Calculated properties

We ran DFT-r2SCAN on NiPd4Au6 [C2/m] and found that its energy of formation is -0.1 eV/atom.
We ran r2SCAN+rVV10 with HSE06 band edges on a scandium-site vacancy in trigonal Sc<sub>2</sub>CF<sub>2</sub> [P-3m1] and found that its transition level above valence band (-2/-3) is 1.19 eV and its transition level below conduction band (-2/-3) is 0.67 eV.
We ran HSE06+D3 on a 2D sheet of hexagonal Ga<sub>2</sub>TeSe [P6<sub>3</sub>mc] (2-layer-thick film) and found that its cleavage energy is 0.2 J/m2.
We ran r2SCAN+U shifted to the HSE06 gap on CsRb2UCl6 [P21/c] and found that its onset of direct absorption at 1 per μm is 3.28 eV, its theoretical onset above band gap is 0.40 eV, its onset of direct absorption at 10 per μm is 3.35 eV, its direct absorption at 589 nm is 0.00 per μm and its efficiency of an ideal solar cell 0.5 μm thick by direct absorption is 2.0 %.
We ran r2SCAN with HSE06's shift on a-ZnO-Ga<sub>2</sub>O<sub>3</sub>-In<sub>2</sub>O<sub>3</sub> (22 mol% Ga<sub>2</sub>O<sub>3</sub> and 11.3 mol% In<sub>2</sub>O<sub>3</sub>, balance ZnO) (remark: a learned potential made the glass) and found that its refractive index at 633 nm is 2.007.
We ran DFT-r2SCAN on ZrVFe4 [F-43m] and found that its largest atomic moment is 2.48 μB, its magnetisation is 0.83 T and its size of the spin polarisation at Fermi level is 30 %.
When B2 RuAl is calculated with rVV10, the bulk modulus is 199 GPa. In experiments on RuAl (Pm-3m), the bulk modulus is 208 GPa (polycrystal, experimental column of Table 8).
When antiperovskite Ce<sub>3</sub>AlC is calculated with DFT-r2SCAN, the plasma frequency is 2.19 eV, the rms Fermi velocity is 2.24 ×10⁵ m/s, the resistivity times mean free path is 27.3 ×10⁻¹⁶ Ω m² and the spin polarisation of current is -40 %.
When orthorhombic Y<sub>2</sub>Co<sub>2</sub>Ge<sub>3</sub> [Cmcm] is calculated with DFT-r2SCAN, the mean Bader basin volume (Y) is 15.2 Å³, the mean Bader basin volume (Co) is 14.5 Å³ and the mean Bader basin volume (Ge) is 21.7 Å³.
When tetragonal Y<sub>2</sub>NiIr<sub>4</sub>Ge<sub>3</sub> [P-4m2] is calculated with DFT-r2SCAN, the theoretical band gap with spin-orbit coupling is 0.00 eV.
We ran r2SCAN+rVV10 on triclinic C<sub>32</sub>H<sub>22</sub>F<sub>10</sub>N<sub>2</sub>O<sub>6</sub> [P-1] and found that its nearest neighbours (H–O) is 0.99 Å, its nearest neighbours (H–N) is 1.03 Å, its nearest neighbours (C–H) is 1.08 Å, its nearest neighbours (C–O) is 1.22 Å, its nearest neighbours (C–F) is 1.32 Å and its nearest neighbours (C–C) is 1.38 Å.
When La7Zn [Fm-3m] is calculated with DFT-r2SCAN, the states at the Fermi level is 1.05 per eV per atom.
When ZrTiBi4 [I422] is calculated with r2SCAN+rVV10, the bulk modulus is 82 GPa.
When monoclinic Rb<sub>2</sub>SrCd<sub>2</sub>Te<sub>4</sub> [C2/m] is calculated with r2SCAN+rVV10, the volume is 37 Å³/atom.
We ran r2SCAN+rVV10 on trigonal Rb<sub>3</sub>CuHg<sub>2</sub>Cl<sub>8</sub> [P-3m1] and found that its distance to the next valence band is 0.00 eV.
We ran DFT-r2SCAN on orthorhombic Pt<sub>2</sub>MnGe [Cmcm] and found that its energy of formation is -0.5 eV/atom.